Computed values

CoMn [Pm-3m] by MS-B86bl => V/N 11 Å3/atom
Zn3InAlN4 [Pna2_1] by DFT-r2SCAN => V/N 12 Å3/atom
Zr0.95Ce0.05O2 [P2_1/c], random solid solution by DFT-r2SCAN => V/N 12 Å3/atom
In2CS [I-42d], +4.5% uniaxial strain along [110] by DFT-PBEsol => V/N 21 Å3/atom
La10Sn3Ge3 [P-62m] by DFT-r2SCAN => V/N 32 Å3/atom
CuV2(PO4)3 [C2] by r2SCAN+U => V/N 12 Å3/atom
LaMg3Cu [P2_1/m] by DFT-r2SCAN => V/N 24 Å3/atom
AgCuZnSnTe4 [I-4] by r2SCAN+rVV10 => V/N 30 Å3/atom
Ta2Ir3B5 [Imm2] by DFT-r2SCAN => V/N 11 Å3/atom
BiGa2S4 [P4/nnc] by r2SCANh => V/N 25 Å3/atom
Rb3Sc2PaTe6 [C2/m] by r2SCAN+rVV10 => V/N 35 Å3/atom
BaNi2Cu3 [Cmcm] by DFT-r2SCAN => V/N 16 Å3/atom
cesium zinc phosphate (CsZnPO4) [P2_1/c] by DFT-r2SCAN => V/N 17 Å3/atom; vs measured: volume = 16.50 Å³/atom (diffraction)
NiTi4S8 [C2/m] by DFT-r2SCAN => V/N 18 Å3/atom
Pd6AuAl [Cmcm] by DFT-r2SCAN => V/N 15 Å3/atom
Ti3RhN [Pm-3m] by DFT-r2SCAN => V/N 14 Å3/atom
CmBr3·6H2O [P2/c] by r2SCAN+rVV10 => V/N 12 Å3/atom
LiAlSi2P4 [I-4] by DFT-HSE06 => V/N 19 Å3/atom
WO2 [P63/mmc], no spin by DFT-r2SCAN => V/N 12 Å3/atom; vs measured: WO2 (P21/c): volume = 11.09 Å³/atom (diffraction)
YMgGe [I4/mmm] by DFT-r2SCAN => V/N 22 Å3/atom
CdC10N2H8Br2 [Cmmm] by r2SCAN+rVV10 => V/N 12 Å3/atom; vs measured: volume = 12.62 Å³/atom (293 K, diffraction)
pyrite-type silicon diphosphide [Pa-3] by revTPSS => V/N 15 Å3/atom; vs measured: volume = 15.36 Å³/atom (diffraction)
Pd2CuAg [P4/mmm] by DFT-r2SCAN => V/N 15 Å3/atom
EuAgGa3 [I4mm] by DFT-PBEsol (remark: not the ground state) => V/N 20 Å3/atom